DFT results

Within PBEsol, the (100) surface plane of Ca4PbTe5 (calcium lead telluride) in I4/mmm (4.5 Å film) is found to have a valence band maximum below the vacuum level of 4.90 eV.
Zn3Se2S(010) in Cc (top layer Zn2SeS, then Zn2SeS, from the bulk band edges) was studied in HSE06, where its valence band maximum below the vacuum level equals 6.40 eV.
monoclinic fergusonite-type holmium niobate(110) (top layer HoO, then O, from the bulk band edges) was studied in r2SCAN (remark: 4f levels left out), where its valence band maximum below the vacuum level equals 5.75 eV.
The (010) surface plane of Ag2MnCr2S6 (silver manganese chromium sulfide) in C2/m (10.2 Å film) was studied in r2SCAN+rVV10, where its valence band maximum below the vacuum level equals 5.45 eV.
Within HSE06, the (011) surface plane of MnMo2F12 (manganese molybdenum fluoride) in P-1 (top layer F, then F and F, from the bulk band edges) is found to have a valence band maximum below the vacuum level of 8.55 eV.
cesium lead bromide(100) in Cmcm (4.5 Å film) was studied in LDA, where its valence band maximum below the vacuum level equals 6.21 eV. Measurements on CsPbBr3 (perovskite, Pnma) find a surface ionisation energy of 5.5 eV (film, ultraviolet photoelectron spectroscopy).
Within HSE06, the (111) surface plane of ZnMo2O4 (zinc molybdenum oxide) in Fd-3m (top layer half a plane of Mo, then Zn, from the bulk band edges) is found to have a valence band maximum below the vacuum level of 3.70 eV.
Within r2SCAN+D3(BJ), SnSSe(110) in F-43m (9.4 Å film) is found to have a valence band maximum below the vacuum level of 5.74 eV.
Within HSE06, the (110) surface plane of Ca2Ga2O5 (calcium gallium oxide) in Ima2 (top layer half a plane of Ga, then CaO, from the bulk band edges) is found to have a valence band maximum below the vacuum level of 6.26 eV.
Within HSE06, the (11-20) surface of AgCSO3F3 in R-3 (ending in half a plane of Ag2C2S2 over F, from the bulk band edges) is found to have a valence band maximum below the vacuum level of 7.67 eV.
Within rVV10, a 2D sheet of InSbS in C2/m (4 layers) is found to have a valence band maximum below the vacuum level of 5.27 eV.
monoclinic MnC2O4·2H2O(20-1) (top layer 2 H, then O, from the bulk band edges) was studied in r2SCAN+U+rVV10, where its valence band maximum below the vacuum level equals 5.07 eV.